When La<sub>5</sub>Pt<sub>2</sub>In [I4/mcm, #140] is calculated with DFT-r2SCAN, the net spin moment (with spin-orbit coupling) is 0.35 μB per formula unit.
When Rb<sub>2</sub>NaAl<sub>6</sub>F<sub>21</sub> [C2, #5] is calculated with DFT-r2SCAN, the density is 3.20 g/cm³.
When YInTe2 [C2/m] is calculated with r²SCAN+rVV10, the elastic constant (C11) is 38.5 GPa, the elastic constant (C12) is 13.8 GPa, the elastic constant (C13) is 21.8 GPa, the elastic constant (C22) is 53.2 GPa, the elastic constant (C23) is 16.9 GPa and the elastic constant (C33) is 59.1 GPa.
When UTl2Li2S4 [C2/m] is calculated with DFT-r2SCAN, the electron density of states mass is 4.0 m_e, the effective density of conduction states at 300 K is 2e+20 per cm³, the distance to the next conduction band of its spin is 0.13 eV, the distance to the conduction bottom of the other spin is 0.74 eV, the hole mass is 1.6 m_e and the hole density of states mass is 2.3 m_e.
When NaAm(CO3)2 [Pmc21] is calculated with DFT-r2SCAN, the hole mass (along a) is 18 m_e.
We ran r²SCAN with HSE06 band edges on a gallium antisite on the sulfur site in chalcopyrite CuGaS<sub>2</sub> (optimal growth conditions for forming the defect) and found that its formation energy with Fermi level in mid gap is 2.30 eV.
When Li<sub>5</sub>TcO<sub>6</sub> [C2/m, #12] is calculated with DFT-r2SCAN, the vibrational free energy (50 K) is 73 meV/atom, the vibrational free energy (100 K) is 72 meV/atom, the vibrational free energy (200 K) is 67 meV/atom, the vibrational free energy (298 K) is 55 meV/atom, the vibrational free energy (600 K) is -18 meV/atom and the vibrational free energy (1000 K) is -169 meV/atom.
We ran DFT-r2SCAN on Sc<sub>4</sub>CoCu<sub>2</sub> [Cmmm, #65] and found that its field gradient Vzz (Co) is 0.87 ×10²¹ V/m², its field gradient's asymmetry (Co) is 0.24, its quadrupole coupling size (Co) is 8.84 MHz, its highest NQR line (Co) is 1.88 MHz, its field gradient Vzz (Cu) is 1.73 ×10²¹ V/m² and its field gradient's asymmetry (Cu) is 0.39.
When Ca<sub>5</sub>As<sub>4</sub>P<sub>4</sub> [C2/m, #12] is calculated with r²SCAN+rVV10, the bulk modulus is 53 GPa.
Experiment gives Mg3N2 (Ia-3) a band gap of 2.8 eV. When anti-bixbyite Mg<sub>3</sub>N<sub>2</sub> is calculated with GW (G₀W₀@r²SCAN), the calculated band gap is 3.29 eV.
We ran DFT-r2SCAN on Zr<sub>4</sub>InPN<sub>2</sub> [P-6m2, #187] and found that its mean interband ε2 from 800 to 2500 nm is 36.
We ran r²SCAN+U on Sr<sub>4</sub>Ni<sub>3</sub>O<sub>9</sub> [P321, #150] (spin-paired calculation) and found that its energy of formation is -1.96 eV/atom.
When Rh<sub>2</sub>PtIn [P4/mmm, #123] is calculated with DFT-r2SCAN, the volume is 15.4 Å³/atom.
We ran TASK on GaBiIn<sub>2</sub>S<sub>6</sub> [Cm, #8] (remark: doubtful) and found that its mean electron mass is 0.68 m_e.
We ran r²SCAN+rVV10 on C10H6N2O4 [C2/c] and found that its hole mass (at 6° from [10−1]) is 9.0 m_e, its hole mass (along b) is 12 m_e and its hole mass (at 23° from [101]) is 49 m_e.
When a-HfO<sub>2</sub> with a largely disordered HfZn metal gate is calculated with DFT-r2SCAN (remark: a learned potential made the glass; this method failed its lab check), the effective work function is 3.618 eV.
When carbon in an interstitial position in WO<sub>3</sub> [P2<sub>1</sub>/c, #14] is calculated with the study of a defect in HSE06 (with r²SCAN's lattice and size correction), the defect's deepest level by HSE06, from the nearer band edge is 0.64 eV.
When Mn2CuAl [P4mm] is calculated with DFT-r2SCAN, the absorption of a small sphere in water (400 to 700 nm) is 16 μm²/μm³ and the absorption of a small sphere in water (700 to 1350 nm) is 5.9 μm²/μm³.
We ran DFT-HSE06 on KYP<sub>2</sub>O<sub>7</sub> [P2<sub>1</sub>/c, #14] and found that its calculated least direct gap is 6.99 eV and its calculated band gap with spin-orbit coupling is 6.91 eV.
When Ca2Zn4GaGe3 [P-4m2] is calculated with DFT-r2SCAN, the mean Bader charge (Ca) is 1.41 e, the mean Bader charge (Zn) is 0.01 e, the mean Bader charge (Ga) is -0.23 e and the mean Bader charge (Ge) is -0.88 e.
We ran DFT-r2SCAN on LaCe2CuN4 [Cmcm] and found that its field gradient Vzz (La) is 9.42 ×10²¹ V/m², its field gradient's asymmetry (La) is 0.14, its quadrupole coupling size (La) is 46.9 MHz, its highest NQR line (La) is 10.0 MHz, its field gradient Vzz (Ce) is 10.3 ×10²¹ V/m² and its field gradient's asymmetry (Ce) is 0.28.
We ran DFT-r2SCAN on PtAuAl<sub>4</sub> [P4/mmm, #123] and found that its elastic constant (C11) is 188 GPa, its elastic constant (C12) is 91.1 GPa, its elastic constant (C13) is 106 GPa, its elastic constant (C33) is 167 GPa, its elastic constant (C44) is 52.1 GPa and its elastic constant (C66) is 34.0 GPa.
When Pd<sub>2</sub>AgSn<sub>4</sub> [R-3m, #166] is calculated with MACE-MPA-0 (machine-learned potential), the volume is 23.0 Å³/atom.
When CaIn2 [P63/mmc] is calculated with DFT-r2SCAN (remark: without LO-TO splitting), the top optical phonon is 192 cm-1.
We ran DFT-HSE06 on C<sub>8</sub>H<sub>12</sub>O<sub>2</sub> [P-1, #2] and found that its calculated least direct gap is 6.77 eV and its calculated band gap with spin-orbit coupling is 6.74 eV.
When PaI4 [C2/c] is calculated with r²SCAN+rVV10, the volume is 45.0 Å³/atom.
When V6Cr5Ga [Immm] is calculated with DFT-r2SCAN, the resistivity times mean free path along worst axis is 14.3 ×10⁻¹⁶ Ω m² and the spin polarisation of current is -30 %.
When HgF<sub>2</sub> [Fm-3m, #225] is calculated with PBEsol-1/2, the excess of the least direct gap over the band gap in PBEsol-1/2 is 0.00 eV.
We ran r²SCAN+U on Ti6O7 [P-1] and found that its nearest neighbours (Ti–O) is 1.98 Å.
We ran PET-OMat-S (machine-learned potential) on CsMgAgTe<sub>2</sub> [I-4m2, #119] and found that its lowest optical phonon at the zone centre (negative if imaginary) is 38.85 cm⁻¹.
In the lab, La2S3 (phase not stated) shows a band gap of 2.7 eV. When La2S3 [P21/m] is calculated with G0W0 with spin-orbit coupling, the calculated band gap is 2.48 eV.
When the Ca<sub>5</sub>Sb<sub>3</sub>/ZnO(0001) interface is calculated with r²SCAN with HSE06 band edges (remark: this method failed its lab check), the electron barrier is 0.08 eV and the hole barrier is 2.42 eV.